Simulation summary

MnIr4Al5 (space group P4/mmm) by r2SCAN => bulk modulus 197 GPa
Ba$_5$Pt$_2$Zn$_5$ (space group C2/m, #12) by r2SCAN => bulk modulus 26 GPa
VGa$_{12}$ (space group Im-3, #204) by PET-OMat-S (machine-learned potential) => bulk modulus 57 GPa
ZnNiGaO$_4$ (space group C2/c, #15) by r2SCAN+U => bulk modulus 191 GPa
Ca$_3$Ir (space group Pnma, #62) by r2SCAN => bulk modulus 37 GPa
La$_4$NiPt$_3$Zn$_2$ (space group Cm, #8) by PET-OMat-S (machine-learned potential) => bulk modulus 81 GPa
Mg$_4$NiIr (space group P4/mmm, #123) by r2SCAN => bulk modulus 71 GPa
Ca$_2$Sn$_4$Se$_3$S$_3$ (space group P2/m, #10) by r2SCAN => bulk modulus 55 GPa
Ta$_2$CrB$_6$ (space group P6/mmm, #191) by r2SCAN => bulk modulus 274 GPa
Ca5Cu2Zn (space group I4/mcm) by r2SCAN => bulk modulus 31 GPa
R-Nb2O5 (space group C2/m) by r2SCAN => bulk modulus 159 GPa
Th$_2$Mn$_3$Al (space group R-3m, #166) by r2SCAN => bulk modulus 64 GPa
NiPdTeO$_6$ (space group P4$_2$nm, #102) by r2SCAN+U => bulk modulus 201 GPa
K$_3$Cr$_{11}$S$_{18}$ (space group C2/m, #12) by r2SCAN => bulk modulus 60 GPa
Sr$_2$NbMoO$_6$ (space group C2/m, #12) by r2SCAN+U => bulk modulus 169 GPa
NiNb$_3$(PO$_4$)$_6$ (space group P1, #1) by r2SCAN+U => bulk modulus 56 GPa
YAlIrO6 (space group P-31c) by r2SCAN => bulk modulus 169 GPa
NaBa$_2$Y$_3$Ag$_3$Te$_9$ (space group Cmcm, #63) by PBEsol => bulk modulus 35 GPa
NiAs-type platinum monobismuthide (space group P6$_3$/mmc, #194) by r2SCAN+rVV10 => bulk modulus 125 GPa
Nb12VSn3 (space group Pmmm) by r2SCAN => bulk modulus 171 GPa
Cd3Zn3S2Se4 (space group Cm) by MACE-MPA-0 (machine-learned potential) => bulk modulus 50 GPa
CaZn2As2 (space group P-3m1) by r2SCAN => bulk modulus 65 GPa
LaMg$_5$Sn$_2$ (space group Immm, #71) by r2SCAN => bulk modulus 47 GPa
Zn2GaAsO6 (space group C2/c) by r2SCAN => bulk modulus 176 GPa
TmPO4 (space group I41/amd) by PBE => bulk modulus 142 GPa; vs measured: bulk modulus = 144 GPa (zircon, 300 K, high-pressure XRD)
AgNiTe (space group F-43m, #216) by r2SCAN => bulk modulus 95 GPa
SrSn$_4$ (space group R-3m, #166) by r2SCAN+rVV10 => bulk modulus 41 GPa
manganese aluminum oxide spinel by r2SCAN+rVV10 => bulk modulus 203 GPa; vs measured: bulk modulus = 200 GPa (single crystal, Brillouin scattering)
lanthanum yttrium sulfide (space group P2$_1$/m, #11) by r2SCAN => bulk modulus 77 GPa
DyNiSn4 (space group Cmmm) by r2SCAN => bulk modulus 72 GPa
Pt$_4$Si$_7$ (space group Pnma, #62) by r2SCAN => bulk modulus 146 GPa
Nb2Au4Cd3 (space group P-3m1) by r2SCAN => bulk modulus 132 GPa